DFT results

At the r2SCAN level, AlCo₄Fe₂Si (R-3m) shows a magnetisation of 1.44 T and a spin polarisation at Fermi level of 100 %. As measured, Co2FeAl0.5Si0.5 (alloy, Heusler, Fm-3m) has a saturation moment per atom of 1.38 μB (epitaxial film, SQUID magnetometry).
At the r2SCAN+rVV10 level, Fm-3m TiC(100) on I-42m Ag2BaGeS4(001) shows a shortest distance across of 2.29 Å and an interface dipole of -0.185 eV.
At the r2SCAN level, Ti4Cu3Au (P4mm) shows a reflectance (450 nm) of 49 %, a reflectance (550 nm) of 64 %, a reflectance (633 nm) of 61 % and a reflectance (650 nm) of 60 %.
At the rev-vdW-DF2 level, CN₆O (Pnma) (3 GPa) shows a volume of 11.3 Å³/atom. As measured, CN6O (Pnma) at ambient pressure has a volume of 13.58 Å³/atom (150 K, diffraction).
At the WC level, CFSr (C2/m) (-1.5% equibiaxial strain in (001)) shows a volume of 16.9 Å³/atom.
At the MACE-MPA-0 (machine-learned potential) level, Ca₃O₆Sc₂ (I4/mmm) shows a lowest optical phonon at the zone centre (negative if imaginary) of -110.3 cm⁻¹.
According to DD-RSH-CAM, F on the O site (F_O) in Al₇FO₁₆Sr₆ (I-42d) (atomic position 16e: 0.07, 0.19, 0.31) (remark: further charges may be stable) has a transition level above valence band (+1/-1) of 6.79 eV and a transition level below conduction band (+1/-1) of 0.91 eV.
At the r2SCAN level, F₃Fr₂Tl (Cmcm) shows a formation energy of -2.48 eV/atom.
At the r2SCAN level, AuGeLu (P6₃mc) shows a field gradient Vzz (Lu) of 0.45 ×10²¹ V/m², a field gradient's asymmetry (Lu) of 0.00, a quadrupole coupling size (Lu) of 38.0 MHz, a highest NQR line (Lu) of 8.14 MHz, a field gradient Vzz (Ge) of 4.87 ×10²¹ V/m² and a field gradient's asymmetry (Ge) of 0.00.
According to r2SCAN+rVV10, Ge₃O₅ (P2₁/c) has a calculated band gap of 2.47 eV.
At the r2SCAN level, the FeUZn₂(110) surface (P2₁/m) shows a surface energy of 1.58 J/m2.
According to r2SCAN, CaSe₃Y₂ (Immm) has a daylight through a 10 nm film of 86 %, a width of hyperbolic range of 0.00 eV and a mean interband ε2 from 800 to 2500 nm of 9.8.